We ran r²SCAN on Bi3Ge3Sc10 [P-62m] and found that its field gradient Vzz (Ge) is 6.98 ×10²¹ V/m², its field gradient's asymmetry (Ge) is 0.41, its quadrupole coupling size (Ge) is 33.1 MHz, its highest NQR line (Ge) is 5.43 MHz, its field gradient Vzz (Bi) is 25.8 ×10²¹ V/m² and its field gradient's asymmetry (Bi) is 0.06.

When Ga8PtY2 [P4/mmm] is calculated with r²SCAN, the interband ε2 (0.5 eV) is 72, the interband ε2 (0.75 eV) is 46, the interband ε2 (1 eV) is 37, the interband ε2 (1.25 eV) is 35, the interband ε2 (1.5 eV) is 31 and the interband ε2 (2 eV) is 24.

When AuPd3 [I4/mmm] is calculated with r²SCAN, the mean Bader basin volume (Pd) is 15.0 Å³ and the mean Bader basin volume (Au) is 17.2 Å³.

We ran GGA-PBEsol on K2Li2HfS4 [C2/m] and found that its static permittivity is 18.5.

When Ge4Zr5 [Pnma] is calculated with r²SCAN, the electrons per atom (filled shells, Zr 4d) is 3.1, the band centre from the Fermi level (filled shells, Zr 4d) is -2.04 eV, the electrons per atom (filled shells, Ge 4s) is 1.3, the band centre from the Fermi level (filled shells, Ge 4s) is -8.97 eV, the electrons per atom (filled shells, Ge 4p) is 3.0 and the band centre from the Fermi level (filled shells, Ge 4p) is -2.94 eV.

When Ag2S2Sr [I4/mmm] is calculated with WC, the mean electron mass is 0.14 electron masses.

When ScRuB2 [Pnma] is calculated with r²SCAN, the absorption of a small sphere in water (400 to 700 nm) is 13 μm²/μm³ and the absorption of a small sphere in water (700 to 1350 nm) is 3.7 μm²/μm³.

When Ba3SSe2 [Immm] is calculated with HSE, the computed smallest direct gap is 3.100 eV.

When AlIrO4 [Cmmm] is calculated with r²SCAN, the log moment slope with log volume is 0.34 and the hydrostatic bulk modulus is 246 GPa.

When a Be-for-B substitution in B6Ba2MgO12 [R-3] is calculated with r2SCAN with HSE06 band edges (remark: further charges may be stable), the transition level above valence band (0/-1) is 1.70 eV and the transition level below conduction band (0/-1) is 5.49 eV.

We ran r2SCAN+rVV10 on cubic LaP(100)/tetragonal AgAlTe2(101) and found that its work of separation is 0.71 J/m², its shortest distance across is 2.41 Å and its interface dipole is -0.90 eV.

We ran r²SCAN on TiC [P-6m2] (on the lattice of MoC) and found that its density of states within about 0.2 eV of the Fermi level is 0.171 states/eV per atom, its elastic constant C11 is -217.9 GPa, its elastic constant C12 is 835.0 GPa, its elastic constant C13 is 115.0 GPa, its elastic constant C33 is 591.4 GPa and its elastic constant C44 is -64.82 GPa.

We ran r²SCAN on Co3NiRh2 [C2/m] (+2% uniaxial strain along [001], other dimensions held) and found that its mean distance to the nearest neighbour is 2.541 Å, its shortest distance from Rh to its first shell of neighbours is 2.548 Å and its longest distance from Rh to its first shell of neighbours is 2.702 Å.

We ran HSE06+BSE on MnHfF6 [Fm-3m] and found that its binding energy of the lowest direct exciton is 2.281 eV and its refractive index at 589 nm with excitons is 1.413.

When Cu5Li7Mn12O32 [P1] is calculated with r2SCAN+U, the density is 4.62 g/cm³ and the energy above competing phases is 5 meV/atom.

We ran r2SCAN with spin–orbit coupling on Ge3Se2Te [P3m1] (remark: The undoped crystal's own electrons and holes change the coefficient by 10 μV/K or more up to 10¹⁸ per cm³ at 600 K and up to 10¹⁹ at 900 K, and the second set's often at heavier doping and lower temperature too. Those values, of which some even have their sign reversed, hang on the gap, and on giving electrons and holes the same relaxation time. r2SCAN usually makes a gap too narrow. HSE06 gives these bands a gap of 0.55 eV) and found that its undoped Seebeck coefficient (600 K) is -106 μV/K and its undoped Seebeck coefficient (900 K) is -78 μV/K.

When La2Sn2O7 (Fd-3m) is measured, the formation enthalpy is -3091 kJ/mol (drop solution calorimetry with the oxides' enthalpies). We ran r²SCAN on lanthanum stannate [P21/c] and found that its energy of formation is -2.60 eV per atom.

We ran a dielectric-dependent hybrid with spin–orbit coupling on the La0.5Bi0.5Sc0.5Y0.5O3/BiScO3 heterojunction on a (001) La0.5Bi0.5Sc0.5Y0.5O3 substrate and found that its hole barrier from the first layer into the second is -0.049 eV, its computed first layer's gap is 3.991 eV and its computed second layer's gap is 3.421 eV.

We ran r2SCAN+rVV10 on melt-quenched amorphous Ta19.4La7.4Al5.5O67.7 (remark: a learned potential made the glass; this method failed its lab check; its conductivities tend to be low) and found that its Allen-Feldman thermal conductivity (100 K) is 0.352 W/(m K), its Allen-Feldman thermal conductivity (150 K) is 0.475 W/(m K), its Allen-Feldman thermal conductivity (200 K) is 0.567 W/(m K), its Allen-Feldman thermal conductivity (250 K) is 0.635 W/(m K), its Allen-Feldman thermal conductivity (400 K) is 0.751 W/(m K) and its Allen-Feldman thermal conductivity (500 K) is 0.789 W/(m K).

When the Ce(111)/TiB(210) interface is calculated with r2SCAN+rVV10, the work of separation is 3.10 J/m², the work of adhesion (at most twice the metal's surface energy) is 2.87 J/m², the contact angle is 0 degrees and the spacing is 2.23 Å.

When Cl7FeTe [P1] is calculated with r2SCAN+U+rVV10 shifted to the HSE06 gap, the refractive index at long wavelengths is 1.97, the electronic permittivity is 3.89, the refractive index at 589 nm is 2.07, the birefringence at long wavelengths is 0.043, the birefringence at 589 nm is 0.053 and the Abbe number is 13.

We ran HSE on IrS4Ta [Pmn21] and found that its computed layer band gap is 1.22 eV.

Measurements on V6O13 (C2/m) find a = 11.922, b = 3.68, c = 10.138 Å (on the paper's own axes). When hexavanadium tridecaoxide [C2/m] is calculated with HSE, the lattice constant a is 11.895 Å, the lattice constant b is 3.639 Å, the lattice constant c is 10.167 Å and the cell angle β is 100.92 degrees.

We ran r²SCAN on CaCuIn6 [P4/mmm] and found that its states at the Fermi level is 0.31 per eV per atom.

When the (10-10) surface of GdH3 [P63/mmc] (ending in half a plane of H over GdH2) is calculated with r²SCAN, the moment within spheres of topmost atoms (Gd) is 6.79 μB.

When Al2Li2S3Se [Amm2] (P1 order with 50% unlike pairs) is calculated with GGA-PBEsol (remark: doubtful: it relaxed to a cell whose proportions differ from the given one's by over 8%), the hole mass (harmonic mean over directions) is 1.383 m_e and the energy relative to the C2 order is 125.9 meV/atom.

We ran r²SCAN on F6Na3Tl [R-3] and found that its electron mass (in the ab plane) is 0.93 m_e and its electron mass (along c) is 0.73 m_e.

When interstitial O in NiAs-type BaO [P63/mmc] (in the growth that favours it most) is calculated with r2SCAN with HSE06 band edges, the formation energy with Fermi level at valence band top (charge +2) is 1.89 eV, the formation energy with Fermi level at valence band top (charge +1) is 1.45 eV, the formation energy with Fermi level at valence band top (charge 0) is 1.31 eV, the formation energy with Fermi level at valence band top (charge -1) is 3.74 eV and the formation energy with Fermi level at valence band top (charge -2) is 5.33 eV.

We ran SevenNet-l3i5 (machine-learned potential) on Ca2N2S [C2/c] (+0.8% uniaxial strain along [010]) (remark: without LO-TO splitting) and found that its top optical phonon is 1670 cm⁻¹.

We ran r²SCAN on TaNbO4 [P2/c] and found that its interband ε2 (3 eV) is 3.9 and its interband ε2 (5 eV) is 5.6.

When Ge2HfLi2Rh2Zr [P-4m2] is calculated with r²SCAN, the energy above hull is 0.0 meV/atom, the cohesive energy is 5.02 eV/atom, the density is 8.82 g/cm³ and the formation energy with spin-orbit coupling is -0.792 eV/atom.

When n-type conduction in Ba2BrInO3 [P4/nmm] is calculated with r2SCAN with spin–orbit coupling, the highest power factor over relaxation time (with a coefficient of at least 100 microvolt per K, 600 K) is 8.0 ×10¹⁰ W/(m K² s).